Simulation summary

Crystal	Symmetry	Case	Theory	Remark	Result	expt.
Zr2NiAs2	P63/mmc	-	DFT (r2SCAN)	-	cell volume per atom 18 A^3/atom	-
KBa4GaAs2Te3	P21/c	(11-1) surface	r²SCAN+rVV10	-	γ$_{surf}$ 0.5 J/m²	-
Cr2ZnN	P63/mmc	-	DFT (r2SCAN)	-	mean density of states in a window of roughly ±0.2 eV centred on E$_F$ 0.681 states/eV per atom	-
monoclinic CuF$_3$Li	Cc	-	r²SCAN+U	-	Cu–F nearest-neighbor distance 1.88 angstrom; Li–F nearest-neighbor distance 1.91 angstrom	-
monoclinic MoNi$_4$Ru	C2/m	-	DFT (r2SCAN)	-	ρλ figure of merit along the worst transport axis 11.4 ×10⁻¹⁶ Ω m²; current spin polarization 5 %	-
tetragonal Cu$_4$Ga$_3$PtY$_2$	P$\bar{4}$m2	-	DFT (r2SCAN)	-	rigidity modulus 28.0 GPa; Young's modulus (Y) 77.7 GPa; Poisson ratio 0.39; crystallographic density D$_x$ 8.25 g/cc; bulk modulus −V(∂P/∂V) 112 GPa; universal anisotropy 0.52	-
Sr3Sc2O6	I4/mmm	-	DFT (r2SCAN)	-	conduction-band Fröhlich electron–phonon coupling constant 5.16; polaronic binding energy of a conduction electron 292 meV; Fröhlich polaron coupling constant for holes 4.98; binding energy E$_{pol}$ of a hole polaron 280 meV; mean polar LO phonon energy 52 meV	-
monoclinic CrLi$_2$Se$_4$Ti	P2/m	-	DFT (r2SCAN)	-	magnetic moment per atom 0.5 μB per atom	-
α″-Fe$_8$N(101) surface	-	slab thickness = 16.5 Å	DFT (PBEsol)	-	magnetic moment per atom 2.0 μB per atom	-
trigonal NbO$_6$TaZn	P$\bar{3}$1c	-	DFT (r2SCAN)	-	average volume of zinc atoms by Bader partitioning 9.5 Å3; average volume of tantalum atoms by Bader partitioning 9.0 Å3; average volume of niobium atoms by Bader partitioning 8.9 Å3; average volume of oxygen atoms by Bader partitioning 12.8 Å3	-
hexagonal Mn$_5$Ni	P6$_3$/mmc	-	MACE-MPA-0 (machine-learned potential)	-	cell volume per atom 12 A^3/atom	-
amorphous Al50B50 oxide	-	-	r²SCAN+rVV10	a learned potential made the glass	dens. 2.547 g/cc; Young's modulus (Y) 86.632 GPa; mean cationic coordination number ⟨CN⟩ 3.854; mean nearest-neighbour bond distance 1.638 angstrom; formation energy -2.855 eV atom⁻¹	-
SrWO4	P4/nbm	-	DFT (r2SCAN)	-	dominant Raman mode frequency 908 cm⁻¹; percentage of the total Raman spectral area in the strongest line 48; scattering efficiency of the strongest Raman-active phonon 310 ×10⁻⁹ per cm per sr; total Raman efficiency S$_{tot}$ 640 ×10⁻⁹ per cm per sr; ⟨ε$_∞$⟩ 3.42	-
rhombohedral Ir$_2$O$_{12}$Sr$_7$Yb	R32	-	DFT (r2SCAN)	-	J$_s$ 0.073 T; spin polarization at the Fermi level -100 %	-
MnTe2	P-3m1	-	rVV10	without LO-TO splitting	highest phonon wavenumber at q = 0 (without LO–TO splitting) 218 cm⁻¹	MnTe2 (Pa-3): highest zone-centre phonon 183 cm⁻¹ (single crystal, polarised Raman scattering)
monoclinic Ga$_5$Ti$_5$Zn$_2$	C2/m	-	DFT (r2SCAN)	-	interband part of Im ε(ω) at a photon energy of 0.5 eV 64; interband part of Im ε(ω) at a photon energy of 0.75 eV 38; interband part of Im ε(ω) at a photon energy of 1 eV 32; interband part of Im ε(ω) at a photon energy of 1.25 eV 29; interband part of Im ε(ω) at a photon energy of 1.5 eV 26; interband part of Im ε(ω) at a photon energy of 2 eV 20	-